As measured, LaNi4Cu (Haucke compound, P6/mmm) has a Sommerfeld coefficient of 31.8 mJ/(mol K²) (polycrystal, low-temperature calorimetry). When LaNi4Cu (Cmmm) is calculated with DFT-r2SCAN, the energy above the convex hull is 11 meV per atom, the cohesive energy is 4.62 eV/atom, the DOS at the Fermi level is 0.73 per eV per atom, the unrenormalised electronic heat capacity coefficient is 10.32 mJ/(mol K²) and the volumetric mass density is 8.53 g/cm³.

We ran DFT-r2SCAN on Sr8Ag2Zn (C2/m) and found that its energy above the convex hull is 64 meV per atom, its cohesive energy is 2.04 eV/atom, its DOS at the Fermi level is 0.74 per eV per atom, its unrenormalised electronic heat capacity coefficient is 19.2 mJ/(mol K²) and its volumetric mass density is 3.67 g/cm³.

We ran r2SCAN+rVV10, harmonic on CuMgCdInSe4 (I-4) and found that its upper-to-lower edge frequency ratio of the lowest phonon band gap (r2SCAN, 1 if no gap) is 1.03, its r2SCAN-calculated energy of zero-point motion is 27.5 meV per atom and its DFT (r2SCAN) vibrational entropy at T = 298 K is 308.8 J/(mol K).

When BaCuSO (Pmmm) is calculated with PBEsol+DMFT, the γ is 4.492 mJ/(mol K²).

We ran DFT-r2SCAN on Sc4GeAs3 (Pm-3m) and found that its energy above the convex hull is 72 meV per atom, its cohesive energy is 4.92 eV/atom, its DOS at the Fermi level is 0.26 per eV per atom, its unrenormalised electronic heat capacity coefficient is 4.88 mJ/(mol K²) and its volumetric mass density is 4.80 g/cm³.

When Ce2IrPdGe4 (Amm2) is calculated with DFT-r2SCAN, the energy above the convex hull is 16 meV per atom, the cohesive energy is 5.17 eV/atom, the DOS at the Fermi level is 0.62 per eV per atom, the unrenormalised electronic heat capacity coefficient is 11.68 mJ/(mol K²), the volumetric mass density is 8.82 g/cm³ and the DFT+SOC formation energy is -0.827 eV/atom.

When half-Heusler NbIrGe is calculated with PET-OMAD-S (machine-learned potential), the lowest optical phonon frequency at Γ (imaginary shown as negative) is 191.3 cm⁻¹, the average linear CTE at 300 K is 5.593 ppm/K, the Grüneisen γ(300 K) is 1.500, the C_P(T = 300 K) is 70.86 J/(mol K) and the entropy at 298.15 K is 96.90 J/(mol K).

We ran DFT-r2SCAN on Ni5Pt6 (P1) and found that its energy above the convex hull is 48 meV per atom, its cohesive energy is 5.30 eV/atom, its DOS at the Fermi level is 0.79 per eV per atom, its unrenormalised electronic heat capacity coefficient is 20.4 mJ/(mol K²), its volumetric mass density is 16.38 g/cm³ and its DFT+SOC formation energy is -0.074 eV/atom.

When the (1 0 0) facet of Ti6Ni2N (C2/m) (slab thickness = 5.0 Å) is calculated with PBEsol+DMFT, the γ is 50.193 mJ/(mol K²).

Experiment gives CaVO3 (Pnma) a Sommerfeld coefficient of 9.25 mJ/(mol K²) (below 20 K, by heat-pulse calorimetry, on a polycrystal). We ran PBEsol+DMFT on CaVO3 (R-3c) and found that its γ is 8.140 mJ/(mol K²).

We ran r2SCAN+U+rVV10 on Tl3Cu2PdBr8 (P-3m1) and found that its energy above the convex hull is 66 meV per atom, its DOS at the Fermi level is 0.25 per eV per atom, its unrenormalised electronic heat capacity coefficient is 8.3 mJ/(mol K²), its volumetric mass density is 6.03 g/cm³ and its DFT+SOC formation energy is -0.568 eV/atom.

When Mn2FeNiB4 (Pmma) (double counting: fixed, bands: r2scan, kelvin: 600) is calculated with r2SCAN+DMFT at 600 K with a fixed double counting, the proportion of states on the magnetic ions at the poorer edge of the DMFT band gap, defined as 0 if the gap is absent or set by a broad band is 0.00 % and the electronic heat capacity coefficient by DMFT is 66.4 mJ/(mol K²).

We ran r2SCAN+rVV10, harmonic, at constant volume on rock-salt strontium selenide (SrSe) and found that its harmonic heat capacity C_V at 298 K (r2SCAN) is 48.4 J/(mol K).

When SmAuAl3 (I4mm) (temperature: melting, phases: both) is calculated with ab initio molecular dynamics (r2SCAN, at a learned potential's melting point), the melting enthalpy ΔH_m from first-principles molecular dynamics is 157.5 kJ/mol, the volume change on melting is 6.9 %, the mass density of the liquid phase from first-principles molecular dynamics at the computed melting point is 6.31 g/cm³, the electronic density of states at the Fermi energy, N(E_F), in the molten state at the predicted melting temperature (ab initio MD) is 0.48 per eV and atom and the AIMD crystal volume at the calculated melting temperature is 21.08 Å^3/atom.

When Pt2In3 (P-3m1) is calculated with DFT-r2SCAN, the 50 K vibrational entropy is 36.0 J/(mol K), the 100 K vibrational entropy is 93.0 J/(mol K), the 200 K vibrational entropy is 169.5 J/(mol K), the 298 K vibrational entropy is 217.5 J/(mol K), the 600 K vibrational entropy is 303.5 J/(mol K) and the 1000 K vibrational entropy is 367.0 J/(mol K).

We ran r2SCAN+rVV10 on Ba2N2At (C2/c) and found that its energy above the convex hull is 0.0 meV per atom, its DOS at the Fermi level is 0.33 per eV per atom, its unrenormalised electronic heat capacity coefficient is 3.90 mJ/(mol K²), its volumetric mass density is 6.17 g/cm³ and its DFT+SOC formation energy is -1.114 eV/atom.

We ran PBEsol+DMFT on PdNi4Ag (F-43m) and found that its γ is 114.96 mJ/(mol K²).

When LaAu3Si2 (C2/m) is calculated with DFT-r2SCAN, the energy above the convex hull is 39 meV per atom, the cohesive energy is 4.48 eV/atom, the DOS at the Fermi level is 0.32 per eV per atom, the unrenormalised electronic heat capacity coefficient is 4.62 mJ/(mol K²), the volumetric mass density is 11.02 g/cm³ and the DFT+SOC formation energy is -0.577 eV/atom.

When In2TaNb2S6 (R32) is calculated with r2SCAN+rVV10, the energy above the convex hull is 16 meV per atom, the cohesive energy is 5.25 eV/atom, the DOS at the Fermi level is 0.26 per eV per atom, the unrenormalised electronic heat capacity coefficient is 6.7 mJ/(mol K²), the volumetric mass density is 5.52 g/cm³ and the DFT+SOC formation energy is -1.099 eV/atom.

We ran DFT-r2SCAN on Ba2PtAu6Bi (C2/m) and found that its energy above the convex hull is 107 meV per atom, its cohesive energy is 3.75 eV/atom, its DOS at the Fermi level is 0.33 per eV per atom, its unrenormalised electronic heat capacity coefficient is 7.8 mJ/(mol K²), its volumetric mass density is 11.73 g/cm³ and its DFT+SOC formation energy is -0.471 eV/atom.

When Al-doped AgIn2 (Al on 2/16 In sites) is calculated with DFT-r2SCAN, the volumetric change from elements to compound is -2.78 %, the heat of formation is -0.0118 eV/atom and the energy above competing phases is 0.029 eV/atom.

When Y3InN2 (P63/mmc) is calculated with DFT-r2SCAN, the energy above the convex hull is 49 meV per atom, the cohesive energy is 5.53 eV/atom, the DOS at the Fermi level is 0.32 per eV per atom, the unrenormalised electronic heat capacity coefficient is 4.56 mJ/(mol K²) and the volumetric mass density is 5.98 g/cm³.

When 1T-titanium disulfide (TiS2) is calculated with r2SCAN+rVV10, the 50 K vibrational entropy is 5.7 J/(mol K) and the 100 K vibrational entropy is 20.7 J/(mol K).

When amorphous Ta75N25 is calculated with DFT-r2SCAN (remark: a learned potential made the glass; some cells are partly ordered), the DOS at the Fermi level is 0.52 per eV per atom and the γ_bare is 1.4 ×10⁻⁴ k_B/K per atom.